| crystal | symmetry | system | functional | remark | cell volume per atom [Å3/atom] | experiment |
|---|---|---|---|---|---|---|
| CrHf₃N₆Zr₂ | P2/m, no. 10 | uniaxially strained by +2% along [100] | PET-OMat-S (machine-learned potential) | - | 11.5 | - |
| Au₂BiSn | Pmmn, no. 59 | - | r2SCAN+rVV10 | - | 23.9 | - |
| Ra2SrS3 | Immm | - | PBEsol | - | 32.0 | - |
| Ge₂Mg₄PdPt | P-6m2, no. 187 | - | r2SCAN | - | 17.7 | - |
| CsCaBiBr6 | P-31c | - | r2SCAN | - | 43.3 | - |
| Nb3IrRu2 | P4/mmm | - | PBEsol | - | 15.6 | - |
| AsCdP | I2₁2₁2₁, no. 24 | - | PBEsol | - | 23.0 | - |
| LuIrAl | P-62m | -2.4% biaxial strain in the (0001) plane | r2SCAN | - | 18.1 | - |
| L12 MnZn₃ | Pm-3m, no. 221 | - | MACE-MPA-0 (machine-learned potential) | not the ground state | 14.1 | volume 14.38 Å³/atom (diffraction) |
| BiCuSe₂ | R-3m, no. 166 | - | r2SCANh | - | 22.4 | - |
| CHfSnZr | P-3m1, no. 164 | - | PET-OMat-S (machine-learned potential) | - | 17.8 | - |
| N₆ScY₂Zr₃ | C2/m, no. 12 | - | r2SCAN | - | 12.7 | - |
| gamma-titanium aluminide | P4/mmm, no. 123 | - | rMS-RPBEl | - | 16.3 | - |
| La2PdPt3Ge4 | P-4m2 | - | r2SCAN | - | 19.4 | - |
| O₃SbTl | P6₃22, no. 182 | - | r2SCAN+rVV10 | - | 17.2 | volume 17.40 Å³/atom (diffraction) |
| CaMo₂O₄ | I4₁/amd, no. 141 | uniaxially strained by +3.6% along [100] | HSE06 | - | 12.3 | - |